Simulation summary

Tl2Hg3S4 (No. 156); DFT-PBEsol; V/N 26 Å^3/atom [experiment: Tl2Hg3S4 (C2/c): volume = 25.07 Å³/atom (293 K, diffraction)]